{"compound": "Mg3BN3", "space_group": "P63/mmc, No. 194", "system": "Ge at the B position, site fraction 1/8", "method": "GAM", "net spin magnetic moment per cell [μ_B]": 1, "largest local spin magnetic moment μ_spin [μ_B]": 0.234}
{"compound": "Hf3V2Se9Te", "space_group": "P3m1, No. 156", "method": "MS-B86bl", "density of states N(E) averaged over approximately EF ± 0.4 eV [states/eV per atom]": 0.318, "spin polarization around the Fermi energy [%]": 62.85, "largest local spin magnetic moment μ_spin [μ_B]": 1.480}
{"compound": "Li3NbO4", "space_group": "P2/c, No. 13", "method": "r2SCAN", "elastic stiffness C44 [GPa]": 55.0, "elastic stiffness C55 [GPa]": 55.0, "elastic stiffness C66 [GPa]": 63.6, "elastic stiffness C15 [GPa]": 27.3, "elastic stiffness C25 [GPa]": -31.5, "elastic stiffness C35 [GPa]": -15.4}
{"compound": "Pb2MgWO6", "space_group": "P21/c, No. 14", "method": "HSE06", "strong-absorption onset (α = 10 μm⁻¹) [eV]": 4.032, "R(589 nm) [%]": 18.98, "optical constant n at 589 nm": 2.544, "imaginary part of the refractive index at 589 nm": 0.000, "optical constant n at 193 nm": 2.221, "imaginary part of the refractive index at 193 nm": 1.406}
{"compound": "MgPd3O6", "space_group": "Cmmm, No. 65", "method": "r2SCAN shifted to the HSE06 gap", "calculated energy difference ΔE (absorption onset minus band gap) [eV]": 0.09, "lowest photon energy with direct absorption coefficient α_dir ≥ 10 μm⁻¹ [eV]": 1.92, "optical absorption coefficient for vertical transitions at a wavelength of 589 nm [per μm]": 11, "ideal solar conversion efficiency of a 0.5 micron thick PV cell without phonon-assisted absorption [%]": 30.0}
{"compound": "B3PS3", "space_group": "C2221, No. 20", "method": "r2SCAN", "G [GPa]": 96, "Young modulus [GPa]": 223}
{"compound": "BaCu2O2", "space_group": "I41/amd, No. 141", "method": "an optimally tuned hybrid (PBE-based)", "tuned short-range exact-exchange mixing parameter [%]": 25.8, "position variance ⟨r²⟩ − ⟨r⟩² of the tuning Wannier function [Å²]": 1.16}
{"compound": "Ba2Rh2Si3Ge3", "space_group": "C2", "method": "MACE-MPA-0 (machine-learned potential)", "aggregate shear-wave velocity VS [km/s]": 2.501, "Debye temperature (elastic) [K]": 302.0}
{"compound": "LiTi2I6", "space_group": "P-1, No. 2", "method": "r2SCAN+U+rVV10", "energy above the hull (EAH) [meV atom⁻¹]": 15, "D_calc [g/cm3]": 4.71, "spin-orbit-corrected formation energy per atom [eV per atom]": -1.028}
{"compound": "Cd6HgSe7", "space_group": "R3m, No. 160", "system": "neutral Se-site vacancy (site 4 of 7), 42 atoms per supercell", "method": "Hartree-Fock", "calculated largest spacing between adjacent energy levels near the Fermi level [eV]": 6.752, "calculated energy gap between occupied and unoccupied states [eV]": 6.752}
{"compound": "Sr2ZnSbP", "space_group": "P-6m2, No. 187", "method": "r2SCAN+rVV10", "formation energy per atom [eV per atom]": -0.83}
{"compound": "SrMg5In2", "space_group": "Immm, No. 71", "system": "(010) surface, 8.7 Å thick film", "method": "HSEsol", "calculated band gap [eV]": 0.00}
{"compound": "ScCrO3", "space_group": "Pnma", "system": "at 600 K", "method": "r2SCAN+U", "third-order force as a percentage of the second-order force for classical thermal displacements": 19, "percentage share of four-phonon interactions in the scattering of heat-conducting phonons": 22, "wave-like tunneling share of κL in percent": 29}
{"compound": "Ba2CrSe4", "space_group": "Pnma", "method": "r2SCAN+rVV10", "DOS effective mass md* of the conduction band [mₑ]": 1.7, "effective conduction band density of states (300 K) [cm⁻³]": 5.5e+19, "energy of the next same-spin conduction band above the lowest conduction band [eV]": 0.00, "spin splitting between the conduction band edges [eV]": 0.85, "effective hole mass [mₑ]": 0.98, "hole DOS effective mass [mₑ]": 0.93}
{"compound": "CaCuSbTe3", "space_group": "P21/m, No. 11", "method": "MACE-MPA-0 (machine-learned potential)", "remark": "doubtful: it relaxed to a cell whose proportions differ from the given one's by over 8%", "polycrystalline shear modulus in the Voigt-Reuss-Hill approximation [GPa]": 12.66, "isotropic Young's modulus in the Voigt–Reuss–Hill (VRH) scheme [GPa]": 32.95, "Hill-averaged Poisson ratio": 0.301, "vL (polycrystal) [km/s]": 2.828, "aggregate shear-wave velocity VS [km/s]": 1.510, "Debye temperature (elastic) [K]": 161.1}
{"compound": "V2CS2", "space_group": "R-3m, No. 166", "method": "r2SCAN+rVV10", "average interband ε₂ between 800 and 2500 nm": 14}
{"compound": "PtPd2Al", "space_group": "I4/mcm, No. 140", "system": "(101) surface, 6.7 Å thick film", "method": "PET-OMAD-S (machine-learned potential)", "surface energy [J/m2]": 1.62}
{"compound": "Cd(OH)2", "space_group": "P-3m1, No. 164", "method": "r2SCAN+rVV10", "elastic stiffness C11 [GPa]": 122, "elastic stiffness C12 [GPa]": 60.6, "elastic stiffness C13 [GPa]": 29.1, "elastic stiffness C33 [GPa]": 62.1, "elastic stiffness C44 [GPa]": 21.9, "elastic stiffness C14 [GPa]": -2.0}
{"compound": "AgTe2Se3", "space_group": "I4/mmm, No. 139", "method": "r2SCAN+rVV10", "average volume per atom [Å³/atom]": 25.4}
{"compound": "BaCm2F8", "space_group": "C2/m", "method": "r2SCAN", "calculated electronic band gap Eg with SOC included [eV]": 3.91}
{"compound": "SrMgGe", "space_group": "P4/nmm, No. 129", "system": "300 K", "method": "r2SCAN", "lattice thermal conductivity κL of an individual 100 nm crystallite along the a axis [W/m-K]": 3.7, "lattice thermal conductivity κL of an individual 100 nm crystallite along the b axis [W/m-K]": 3.7, "grain-interior phonon thermal conductivity parallel to c at 100 nm grain size [W/m-K]": 3.0}
{"compound": "NaCuSnS3", "space_group": "P21/m, No. 11", "method": "r2SCAN", "m*h,b [mₑ]": 0.41}
{"compound": "CrNi5Sb", "space_group": "P4/mmm, No. 123", "method": "r2SCAN", "number of 3d electrons per chromium atom in filled states": 5.1, "centroid of the occupied Cr 3d PDOS (EF = 0) [eV]": -2.44, "number of 3d electrons per nickel atom in filled states": 8.9, "centroid of the occupied Ni 3d PDOS (EF = 0) [eV]": -2.13, "number of 5s electrons per antimony atom in filled states": 1.7, "centroid of the occupied Sb 5s PDOS (EF = 0) [eV]": -10.36}
{"compound": "GaAl(BO3)2", "space_group": "R-3, No. 148", "method": "r2SCAN shifted to the HSE06 gap", "refractive index for 589 nm light polarised normal to the c axis": 1.79, "refractive index for 589 nm light polarised parallel to the c-axis": 1.72}
{"compound": "NaFeVS3", "space_group": "P21/m, No. 11", "method": "r2SCAN", "net magnetization [μ_B/atom]": 0.00}
{"compound": "CdI2-type HfS2", "system": "Mn at the Hf position, site fraction 1/9", "method": "PBEsol", "calculated largest spacing between adjacent energy levels near the Fermi level [eV]": 0.657, "calculated energy gap between occupied and unoccupied states [eV]": 0.657, "experiment": "undoped HfS2 (1T octahedral layered, P-3m1): band gap 1.96 eV"}
{"compound": "Rb2RuCl4F2", "space_group": "C2/m, No. 12", "method": "r2SCAN+rVV10", "Néel temperature [K]": 6.2, "T_MFA [K]": 8.5, "ΘCW [K]": -7.7, "magnon energy bandwidth [meV]": 2.3, "fastest spin-wave speed [km/s]": 1.7, "min. magnon speed [km/s]": 0.92}
{"compound": "BaVSe4", "space_group": "Pc, No. 7", "method": "r2SCAN", "largest local moment [μ_B]": 1.24, "μ0M [T]": 0.00, "energy by which FM order is favored over the best competing order [meV per magnetic atom]": -73}
{"compound": "15R-ZnS", "system": "+1.5% isotropic strain within the (0001) plane", "method": "r2SCAN", "a-axis length [Å]": 3.865, "c lattice constant [Å]": 46.32, "D_calc [g/cm3]": 4.051, "average nearest-neighbor distance ⟨dNN⟩ [Å]": 2.340, "shortest bond length from S to its first coordination sphere [Å]": 2.337, "distance from S to its farthest first-shell neighbor [Å]": 2.355, "experiment": "unstrained ZnS (15R, R3m): a = 3.82, c = 46.8 Å (hexagonal axes); unstrained ZnS (phase not stated): density 4.04 g/cm³"}
{"compound": "La2Zn3Ge6", "space_group": "Cmcm", "method": "r2SCAN, harmonic", "single-axis r.m.s. atomic displacement √⟨u²⟩ of Ge at T = 298 K (r2SCAN meta-GGA) [Å]": 0.0873}
{"compound": "C6H5O3N", "space_group": "P21, No. 4", "method": "r2SCAN+rVV10", "energy above the hull (EAH) [meV atom⁻¹]": 210, "crystal binding energy relative to isolated atoms [eV per atom]": 5.19, "D_calc [g/cm3]": 1.69}
{"compound": "KFe2(PO4)2", "space_group": "P21/c, No. 14", "method": "r2SCAN+U", "average partial charge on potassium by Bader partitioning [e]": 0.89, "average partial charge on iron by Bader partitioning [e]": 1.78, "average partial charge on phosphorus by Bader partitioning [e]": 3.88, "average partial charge on oxygen by Bader partitioning [e]": -1.52}